Crystal	Space group	System	Method	Volume [Å³ per atom]	experimental value
MoSnN2	R-3m	at 7.5 GPa	r²SCAN	12.4	-
KSc₂InS₄	P2/m, #10	-	r2SCAN+rVV10	22.5	-
BaCrUO₇	Cmcm, #63	-	r2SCAN+rVV10	13.2	-
NaLuO₂	P6₃/mmc, #194	-	r²SCAN	13.3	-
Hg7As6O18	R32	-	r²SCAN	15.4	-
sphalerite-type CdTe	-	+1% biaxial strain parallel to (001)	GGA-PBEsol	34.4	unstrained CdTe (F-43m): volume 34.01 Å³/atom (diffraction)
Rb₃(PF₆)₂I	R3̄c, #167	-	r2SCAN+rVV10	18.1	-
Y2Ir3Si5	Cmc21	-	r²SCAN	16.4	-
GaAlSb2	C222	-	r²SCAN	23.5	-
Na₆AuSc₅O₁₂	C2/m, #12	-	r²SCAN	11.9	-
RbK3S6	Cm	-	r2SCAN+rVV10	27.1	-
SrHf(BO₃)₂	R3̄, #148	-	r2SCAN+U	12.1	-
Sc₃Ti₂AlGe₂	Cmcm, #63	-	GGA-PBE	18.9	-
ZrAg₂Cd	Fm3̄m, #225	-	DFT-LDA	17.8	-
SrY₃As₃	P4/mmm, #123	-	r2SCAN+rVV10	28.6	-
CsPt₂Bi₂	I4/mmm, #139	-	GGA-PBE	32.8	-
InCl	Fm-3m	-	PET-OMat-S (machine-learned potential)	33.8	InCl (P213): volume 29.56 Å³/atom (diffraction)
Ba3Fe3O6(BO3)2	R-3m	-	r2SCAN+U	13.2	-
RbMnF₃	P6₃/mmc, #194	-	r2SCAN+U	17.3	-
CdZnOF₂	C2, #5	-	rev-vdW-DF2	13.2	-
NaZr₃TiN₅	C2/m, #12	-	r²SCAN	11.5	-
YCo₂BeB₅	Imm2, #44	-	GGA-PBE	9.2	-
RhZr2N2	I4/mmm	-	GGA-PBEsol	12.4	-
RbLiAgCl₃	Cc, #9	-	HSE	29.5	-
CsGeI₂Br	Pmmm, #47	-	GGA-PBEsol	37.6	-
Hg₂P₂Se₆	C2/c, #15	-	r2SCAN+D4	25.8	volume 25.06 Å³/atom (diffraction)
AuAg₂Sn	P3m1, #156	-	SevenNet-0 (machine-learned potential)	20.3	-
α-GeTe	-	-	GGA-PBEsol	26.2	GeTe (Fm-3m): volume 26.81 Å³/atom (diffraction)
half-Heusler LiInSn	F4̄3m, #216	-	r²SCAN	25.2	volume 24.80 Å³/atom (diffraction)
AlBNP	P3m1, #156	-	DFT-LDA	11.2	-
HfGeN₂	P6̄m2, #187	-	GGA-PBEsol	12.3	-
GaAlBAs₃	P3m1, #156	-	GGA-PBEsol	19.7	-